First-principles data

GaAl3As4 (R3m) by DFT-PBEsol => lowest optical phonon at the zone centre (negative if imaginary) 54.02 cm⁻¹, mean linear thermal expansion coefficient at 300 K 4.635 10⁻⁶/K, mean Grüneisen parameter at 300 K 0.612, heat capacity at constant pressure at 300 K 179.44 J/(mol K), entropy at 298.15 K 230.32 J/(mol K)
zircon-type LuAsO4 by PET-OMAD-S (machine-learned potential) => lowest optical phonon at the zone centre (negative if imaginary) 96.24 cm⁻¹, mean linear thermal expansion coefficient at 300 K -1.227 10⁻⁶/K, mean Grüneisen parameter at 300 K -0.174, heat capacity at constant pressure at 300 K 114.90 J/(mol K), entropy at 298.15 K 133.26 J/(mol K)
LaPb3 (Pm-3m), at 2 GPa by DFT-PBEsol => lowest optical phonon at the zone centre (negative if imaginary) 63.64 cm⁻¹, mean linear thermal expansion coefficient at 300 K 15.00 10⁻⁶/K, mean Grüneisen parameter at 300 K 1.956, heat capacity at constant pressure at 300 K 102.96 J/(mol K), entropy at 298.15 K 209.88 J/(mol K); vs observed: LaPb3 (Pm-3m) at ambient pressure: linear thermal expansion coefficient = 17.7 10⁻⁶/K (298 K, thermal expansion measured between 77 and 900 K)
Ca2Pd2Mg (Immm) by DFT-PBEsol => lowest optical phonon at the zone centre (negative if imaginary) 95.88 cm⁻¹, mean linear thermal expansion coefficient at 300 K 14.60 10⁻⁶/K, mean Grüneisen parameter at 300 K 1.438, heat capacity at constant pressure at 300 K 122.60 J/(mol K), entropy at 298.15 K 185.50 J/(mol K)
wurtzite CdS (P6_3mc) by PET-OMAD-S (machine-learned potential) => lowest optical phonon at the zone centre (negative if imaginary) 41.04 cm⁻¹, mean linear thermal expansion coefficient at 300 K 3.760 10⁻⁶/K, mean Grüneisen parameter at 300 K 0.436, heat capacity at constant pressure at 300 K 46.42 J/(mol K), entropy at 298.15 K 73.06 J/(mol K); vs observed: linear thermal expansion coefficient = 4.2 10⁻⁶/K (300 to 343 K), Grüneisen parameter = 0.61 (298 K), heat capacity = 47.29 J/(mol K) (greenockite, 298 K), standard entropy = 70.3 J/(mol K) (greenockite)
AlB2P2As (I-4m2) by DFT-PBEsol => lowest optical phonon at the zone centre (negative if imaginary) 143.1 cm⁻¹, mean linear thermal expansion coefficient at 300 K 3.604 10⁻⁶/K, mean Grüneisen parameter at 300 K 0.663, heat capacity at constant pressure at 300 K 108.84 J/(mol K), entropy at 298.15 K 96.78 J/(mol K)
zircon-type LuPO4 (I4_1/amd) by DFT-PBEsol => lowest optical phonon at the zone centre (negative if imaginary) 112.5 cm⁻¹, mean linear thermal expansion coefficient at 300 K 4.527 10⁻⁶/K, thermal expansion coefficient across the c axis at 300 K 4.159 10⁻⁶/K, thermal expansion coefficient along the c axis at 300 K 5.263 10⁻⁶/K, mean Grüneisen parameter at 300 K 0.858, heat capacity at constant pressure at 300 K 100.98 J/(mol K); vs observed: linear thermal expansion coefficient = 6.44 10⁻⁶/K (zircon, 298 to 1273 K, average over axes, high-temperature XRD), linear thermal expansion coefficient = 6 10⁻⁶/K (in the basal plane, 298 to 1273 K, high-temperature powder XRD), linear thermal expansion coefficient = 7.25 10⁻⁶/K (zircon, along c, 298 to 1273 K, high-temperature XRD), heat capacity = 99.72 J/(mol K) (298.15 K, fit to adiabatic and drop calorimetry)
In2BP3 (I-4m2) by PET-OMAD-S (machine-learned potential) => lowest optical phonon at the zone centre (negative if imaginary) 53.69 cm⁻¹, mean linear thermal expansion coefficient at 300 K 4.879 10⁻⁶/K, mean Grüneisen parameter at 300 K 0.702, heat capacity at constant pressure at 300 K 128.04 J/(mol K), entropy at 298.15 K 157.62 J/(mol K)
auricupride (AuCu3), at 8 GPa by DFT-PBEsol => lowest optical phonon at the zone centre (negative if imaginary) 137.0 cm⁻¹, mean linear thermal expansion coefficient at 300 K 10.79 10⁻⁶/K, mean Grüneisen parameter at 300 K 2.162, heat capacity at constant pressure at 300 K 96.88 J/(mol K), entropy at 298.15 K 133.52 J/(mol K); vs observed: Cu0.75Au0.25 (Pm-3m) at ambient pressure: heat capacity = 24.5 J/(mol K) (298.15 K, isothermal calorimetry), standard entropy = 37.15 J/(mol K) (S(298.15 K) - S(0) from isothermal calorimetry); AuCu3 (AuCu3 I, ordered, Pm-3m) at ambient pressure: linear thermal expansion coefficient = 15.9 10⁻⁶/K (293 K)
In3AlSb4 (P-4m2) by PET-OMAD-S (machine-learned potential) => lowest optical phonon at the zone centre (negative if imaginary) 39.51 cm⁻¹, mean linear thermal expansion coefficient at 300 K 4.321 10⁻⁶/K, mean Grüneisen parameter at 300 K 0.475, heat capacity at constant pressure at 300 K 191.28 J/(mol K), entropy at 298.15 K 332.00 J/(mol K)
CdSO4 (I-4) by PET-OMAD-S (machine-learned potential) => lowest optical phonon at the zone centre (negative if imaginary) 74.36 cm⁻¹, mean linear thermal expansion coefficient at 300 K -9.516 10⁻⁶/K, mean Grüneisen parameter at 300 K -0.279, heat capacity at constant pressure at 300 K 101.58 J/(mol K), entropy at 298.15 K 143.46 J/(mol K); vs observed: CdSO4 (Pmn21): heat capacity = 99.6 J/(mol K) (298.15 K, calorimetry); CdSO4 (orthorhombic, Pmn21): standard entropy = 123 J/(mol K) (298 K)
D022-TiGa3 by PET-OMAD-S (machine-learned potential) => lowest optical phonon at the zone centre (negative if imaginary) 113.1 cm⁻¹, mean linear thermal expansion coefficient at 300 K 14.12 10⁻⁶/K, thermal expansion coefficient across the c axis at 300 K 11.39 10⁻⁶/K, thermal expansion coefficient along the c axis at 300 K 19.57 10⁻⁶/K, mean Grüneisen parameter at 300 K 1.721, heat capacity at constant pressure at 300 K 96.24 J/(mol K)